Simulation summary

| formula | symmetry | system | expt. | theory | result |
|---|---|---|---|---|---|
| LaRuSi3 | I4mm | - | Sommerfeld coefficient = 6.5 mJ/(mol K²) (at a low temperature, by relaxation calorimetry, on a polycrystal) | r2SCAN with the coupling to phonons | γ (r2SCAN, with SOC correction if any) 6.74 mJ/(mol K²) |
| Sr6BiO8 | Fm-3m | - | - | r²SCAN | E_hull 34 meV/atom; cohesive energy Ec 5.01 eV atom⁻¹; density of states at the Fermi level 0.20 per eV per atom; bare Sommerfeld coefficient 6.9 mJ/(mol K²); density ρ 5.33 g/cm³; formation energy with SOC -2.594 eV atom⁻¹ |
| AlZr3N2 | P63/mmc | - | - | r²SCAN | CV,m at 50 K 16.8 J/(mol K); CV,m at 100 K 57.0 J/(mol K); CV,m at 200 K 103.8 J/(mol K); CV,m at 298 K 124.2 J/(mol K); CV,m at 600 K 142.2 J/(mol K); CV,m at 1000 K 147.0 J/(mol K) |
| Nb3SeI3Br4 | P3m1 | - | - | r2SCAN+rVV10 | CV,m at 50 K 102 J/(mol K); CV,m at 100 K 190 J/(mol K); CV,m at 200 K 246 J/(mol K); CV,m at 298 K 261 J/(mol K); CV,m at 600 K 271 J/(mol K); CV,m at 1000 K 273 J/(mol K) |
| MoIr2Ga | P4/mmm | - | - | PBEsol+DMFT | electronic specific-heat coefficient γ 4.308 mJ/(mol K²) |
| LaZnSnH | P4/nmm | - | - | r²SCAN | E_hull 0.0 meV/atom; cohesive energy Ec 3.41 eV atom⁻¹; density of states at the Fermi level 0.08 per eV per atom; bare Sommerfeld coefficient 0.80 mJ/(mol K²); density ρ 6.94 g/cm³; formation energy with SOC -0.660 eV atom⁻¹ |
| Fe(SO4)2 | C2/m | - | - | r2SCAN+U+rVV10 | E_hull 86 meV/atom; density of states at the Fermi level 0.15 per eV per atom; bare Sommerfeld coefficient 3.8 mJ/(mol K²); density ρ 3.13 g/cm³ |
| trinickel tetrasulfide (Ni3S4) | R-3m | - | - | PBEsol+DMFT | electronic specific-heat coefficient γ 7.637 mJ/(mol K²) |
| Sc5Al4 | P63/mcm | - | - | r²SCAN | E_hull 50 meV/atom; cohesive energy Ec 4.23 eV atom⁻¹; density of states at the Fermi level 0.84 per eV per atom; bare Sommerfeld coefficient 17.73 mJ/(mol K²); density ρ 3.01 g/cm³ |
| GaZr2NbO8 | I-42m | - | - | r2SCAN, harmonic | ratio of upper to lower edge energy of the lowest-energy phonon gap with the r2SCAN meta-GGA (taken as 1 if gapless) 1; E_ZPE (r2SCAN) 71.1 meV/atom; S_vib(298 K, r2SCAN) 214 J/(mol K) |
| LaPtGa3 | I-4m2 | - | - | r²SCAN | E_hull 92 meV/atom; cohesive energy Ec 4.46 eV atom⁻¹; density of states at the Fermi level 0.40 per eV per atom; bare Sommerfeld coefficient 4.65 mJ/(mol K²); density ρ 9.19 g/cm³; formation energy with SOC -0.819 eV atom⁻¹ |
| WCoPt2 | I4/mmm | - | - | r²SCAN | E_hull 105 meV/atom; cohesive energy Ec 6.17 eV atom⁻¹; density of states at the Fermi level 0.80 per eV per atom; bare Sommerfeld coefficient 7.52 mJ/(mol K²); density ρ 18.46 g/cm³; formation energy with SOC -0.144 eV atom⁻¹ |
| Ti4FeNi (100) | Cmmm | 8.4 Å film | - | PBEsol+DMFT | electronic specific-heat coefficient γ 18.618 mJ/(mol K²) |
| rock-salt SnTe | Fm-3m | - | linear thermal expansion coefficient = 21 10⁻⁶/K (cubic, 270 K), heat capacity = 51.5 J/(mol K) (298.15 K), standard entropy = 98.7 J/(mol K) (298 K) | PBEsol | linear CTE α_avg (300 K) 18.84 ppm/K; overall Grueneisen parameter (T = 300 K) 2.118; isobaric heat capacity Cp at T = 300 K 50.98 J/(mol K); entropy (298.15 K) 100.32 J/(mol K) |
| Ba4CaNb3O12 | Im-3m | - | - | r²SCAN | E_hull 35 meV/atom; cohesive energy Ec 6.36 eV atom⁻¹; density of states at the Fermi level 0.24 per eV per atom; bare Sommerfeld coefficient 11.6 mJ/(mol K²); density ρ 6.10 g/cm³ |
| LaFeSi3 | I4mm | -3% uniaxial strain along [110] | - | PBEsol+DMFT | electronic specific-heat coefficient γ 5.825 mJ/(mol K²) |